Simulation summary

crystal; symmetry; system; method; remark; highest zone-center phonon frequency [cm⁻¹]; experiment
ScHfZn4; P4/mmm, no. 123; -; GGA-PBEsol; without LO-TO splitting; 224; -
rutile-type ruthenium dioxide; -; -; HSE06+D3; without LO-TO splitting; 810; highest zone-centre phonon = 716 cm⁻¹ (rutile, single crystal, B2g, highest of Raman-active modes only, Raman scattering)
Cd4PbS4Se; R3m; on the lattice of Cd4HgS4Se; r²SCAN; without LO-TO splitting; 323; -
In3GaPSb3; Pm, no. 6; -; GGA-PBEsol; without LO-TO splitting; 283; -
beta-PbO2; P42/mnm; +1% biaxial strain in the (110) plane; GGA-PBEsol; without LO-TO splitting; 599; unstrained PbO2 (P42/mnm): highest zone-centre phonon = 653 cm⁻¹ (Raman)
Sr3Al2ZrO8; P-3m1; -; r²SCAN; "has imaginary modes; without LO-TO splitting"; 916; -
indium sulfide; C2/m, no. 12; -; r²SCAN; without LO-TO splitting; 311; In2S3 (tetragonal defect spinel, I41/amd): highest zone-centre phonon = 367 cm⁻¹ (Raman scattering)
Ni2ScAsO6; R3, no. 146; -; r2SCAN+U; without LO-TO splitting; 729; -
vacancy-ordered double perovskite cesium titanium bromide; -; -; GGA-PBEsol; without LO-TO splitting; 249; -
InGaB4N6; Cm, no. 8; -; r²SCAN; without LO-TO splitting; 1323; -
H4PbNCl3; R3; at 4 GPa; r²SCAN; without LO-TO splitting; 3431; -
Ca2Li2SeTeF2; P4mm, no. 99; -; HISS; without LO-TO splitting; 442; -
Al2MoO6; P42/mnm, no. 136; -; r²SCAN; without LO-TO splitting; 872; -
ScLaPt2Al2; P-3m1, no. 164; -; GGA-PBEsol; without LO-TO splitting; 331; -
Ga2AlBSb4; P3m1; -2% biaxial strain in the (0001) plane; GGA-PBEsol; without LO-TO splitting; 520; -
ScAsO4; Cmmm; -; GGA-PBEsol; without LO-TO splitting; 783; -
tetragonal cesium superoxide; -; -1.2% biaxial strain in the (001) plane; PET-OMat-S (machine-learned potential); without LO-TO splitting; 1159; unstrained CsO2 (I4/mmm): highest zone-centre phonon = 1137 cm⁻¹ (300 K, Raman)
GeBi4Te7; P-3m1, no. 164; -2.4% uniaxial strain along [11-20]; rVV10; without LO-TO splitting; 141; -
zinc metavanadate; C2, no. 5; -; GGA-PBEsol; without LO-TO splitting; 985; ZnV2O6 (C2/m): highest zone-centre phonon = 914 cm⁻¹ (powder, Raman)
BaSbO3; R-3, no. 148; -; vdW-DF2; without LO-TO splitting; 515; BaSbO3 (breathing-distorted cubic perovskite, Fm-3m): highest zone-centre phonon = 672 cm⁻¹ (powder, Raman scattering)
BiCuPtS3; P212121, no. 19; -; r²SCAN; without LO-TO splitting; 370; -
M-type lutetium tantalate; C2/c, no. 15; -2.4% biaxial strain in the (001) plane; r²SCAN; without LO-TO splitting; 846; -
Ru2Co5Ni; I4/mmm, no. 139; -; PET-OMat-S (machine-learned potential); without LO-TO splitting; 253; -
sodium cobalt phosphate; P21/c, no. 14; -; r2SCAN+U; without LO-TO splitting; 1144; -
Ag2ZrP2; P-3m1, no. 164; -; r²SCAN; without LO-TO splitting; 292; -
copper(I) chloride; Pa-3, no. 205; -; r²SCAN; without LO-TO splitting; 257; CuCl (F-43m): highest zone-centre phonon = 166 cm⁻¹ (4.2 K, inelastic neutron scattering)
WNi2; I4/mmm; -; HSE; without LO-TO splitting; 271; -
Zr3MnO; Pm-3m; -; HSE; without LO-TO splitting; 510; -
Bi4Te5Se; C2/m, no. 12; -; r2SCAN+rVV10; "has imaginary modes; without LO-TO splitting"; 148; -
BaZnAsF; P4/nmm, no. 129; -; r²SCAN; without LO-TO splitting; 277; -
hafnium dodecaboride; Fm-3m, no. 225; -; r²SCAN; without LO-TO splitting; 1112; -
InAl4N3As2; R3m, no. 160; -; GGA-PBEsol; without LO-TO splitting; 700; -